{"compound": "Ca2Ni4Ga3Si", "space_group": "P-4m2, tetragonal", "method": "r²SCAN", "average Bader volume of Ca [Å3]": 13.0, "average Bader volume of Ni [Å3]": 16.5, "average Bader volume of Ga [Å3]": 17.0, "average Bader volume of Si [Å3]": 17.2}
{"compound": "YGe(001) on LaTaO4(100)", "method": "r2SCAN+rVV10", "remark": "this method failed a lab check: work of separation", "ideal work of separation [J m⁻²]": 1.30}
{"compound": "amorphous Zn68Ge19In13 oxide", "method": "r2SCAN+rVV10", "remark": "a learned potential made the glass", "site-averaged Ge Born charge [e]": 3.34, "site-averaged In Born charge [e]": 3.19, "site-averaged O Born charge [e]": -1.98, "site-averaged Zn Born charge [e]": 2.11}
{"compound": "germanium(II) sulfide (GeS)", "space_group": "P4/nmm, tetragonal", "system": "(101)-oriented surface, S termination above Ge, from the bulk band edges", "method": "r2SCAN+rVV10", "surface ionization potential [eV]": 4.98, "experiment": "GeS (orthorhombic (GeS-type, Pnma)): surface ionisation energy 5.7 eV (photoemission)"}
{"compound": "AmSe2Br2", "space_group": "C2/m", "method": "r2SCAN+rVV10", "Am local moment [μ_B]": 6.18, "Se local moment [μ_B]": -0.05}
{"compound": "Ba2ZnN2", "space_group": "I4/mmm, tetragonal", "system": "point defect N_i", "method": "r2SCAN with HSE06 band edges", "number of unpaired electrons in the +1 charge state": 0.00, "number of unpaired electrons in the 0 charge state": 1, "number of unpaired electrons in the -1 charge state": 0.00}
{"compound": "Ba2ScCmO6", "space_group": "Fm-3m", "method": "r²SCAN", "CIELAB lightness L*": 37, "b* (CIELAB color)": -11, "chroma in the CIE L*a*b* colour space": 12}
{"compound": "B4 magnesium selenide", "method": "RPA on RPBE's orbitals, for r2SCAN+rVV10's lowest face", "γ_RPA [J m⁻²]": 0.56}
{"compound": "SrSn2Te4", "space_group": "Cmcm, orthorhombic", "method": "r2SCAN+rVV10", "EFG Vzz (Sr) [×10²¹ V/m²]": 4.09, "quadrupole asymmetry parameter for strontium": 0.07, "magnitude of the Sr quadrupole coupling constant [MHz]": 30.2, "highest zero-field quadrupole resonance frequency of the Sr nuclei [MHz]": 5.03, "EFG Vzz (Sn) [×10²¹ V/m²]": -12.6, "quadrupole asymmetry parameter for tin": 0.03}
{"compound": "AgNbO(SeO3)2", "space_group": "Cmcm, orthorhombic", "system": "conduction electrons", "method": "HSE06 + spin-orbit coupling", "S at carrier concentration 1e+18 cm⁻³ and T = 600 K [μV/K]": -735, "S at carrier concentration 1e+19 cm⁻³ and T = 600 K [μV/K]": -536, "S at carrier concentration 1e+20 cm⁻³ and T = 600 K [μV/K]": -339, "S at carrier concentration 1e+21 cm⁻³ and T = 600 K [μV/K]": -150}
{"compound": "Cs2Sn(IO3)6", "space_group": "R-3, rhombohedral", "system": "calculated at 300 K", "method": "r²SCAN", "force from third-order IFCs as % of that from second-order IFCs at classical thermal displacements": 17, "100 × τ_4ph⁻¹/τ_total⁻¹ for heat-carrying modes": 13, "percent of lattice heat conduction due to interband phonon tunneling": 28}
{"compound": "NaCoPO4", "space_group": "P21/c", "system": "at 300 K", "method": "r2SCAN+U", "force from third-order IFCs as % of that from second-order IFCs at classical thermal displacements": 15}